## monoclinic bismuth orthoborate (BiBO3) (P2_1/c)
r2SCAN results
volume: 14.4 Å³/atom
lab value: volume 13.07 Å³/atom (diffraction)

## monoclinic aluminium selenide (Al2Se3) (Cc), F at the Se position (F_Se), site 4a at 0.14 0.42 0.36, in the growth that favours it most
r2SCAN+rVV10 with HSE06 band edges results
remark: further charges may be stable
formation energy with Fermi level in mid gap: 1.00 eV

## Cu5Si (Cmmm)
r2SCAN results
plasma frequency: 7.77 eV
rms Fermi velocity: 9.63 ×10⁵ m/s
resistivity times mean free path: 8.06 ×10⁻¹⁶ Ω m²
lowest plasma frequency: 7.41 eV
highest plasma frequency: 8.23 eV
resistivity times mean free path along best axis: 7.20 ×10⁻¹⁶ Ω m²

## pyrochlore Ca2Ir2O7
r2SCAN results
shear modulus: 89 GPa

## tetragonal Mo5GeB2 (I4/mcm)
r2SCAN results
states at the Fermi level: 0.60 per eV per atom

## FeAl2 (Fddd)
r2SCAN results
mean on site force constant (Fe): 173 N/m
mean on site force constant (Al): 164 N/m

## antiperovskite tetracobalt nitride, (211) facet
r2SCAN results
surface energy: 2.08 J/m2

## CaSO4 (P6422), at 300 K
r2SCAN results
lattice thermal conductivity (a): 2.2 W/(m K)
lattice thermal conductivity (b): 2.2 W/(m K)
lab value: CaSO4 (CaSO4 II (anhydrite), Cmcm): thermal conductivity 4.757 W/(m K)

## tetragonal YGe2NbO8 (I-4m2)
LDA results
hole mass (harmonic mean over directions): 2.530 m_e

## amorphous Hf65Mg18Al17 oxide
r2SCAN+rVV10 results
remark: a learned potential made the glass
mean Born charge (Al): 2.95 e
mean Born charge (Hf): 4.82 e
mean Born charge (Mg): 2.18 e
mean Born charge (O): -2.32 e

## tetragonal Pb4HgSeTe4 (I4/mmm)
GFN1-xTB (tight binding) results
bulk modulus: 89 GPa

## tetragonal Zn2SeS (P-4m2), missing Zn atom (V_Zn)
r2SCAN with HSE06 band edges results
zero phonon line (electron capture at charge -1): 1.48 eV
relaxation energy (electron capture at charge -1): 0.34 eV
mean phonon energy (electron capture at charge -1): 22 meV
lower bound on the Huang Rhys factor (electron capture at charge -1): 15.2
classical barrier to nonradiative capture (electron capture at charge -1): 0.98 eV
emission peak if radiative (electron capture at charge -1): 1.15 eV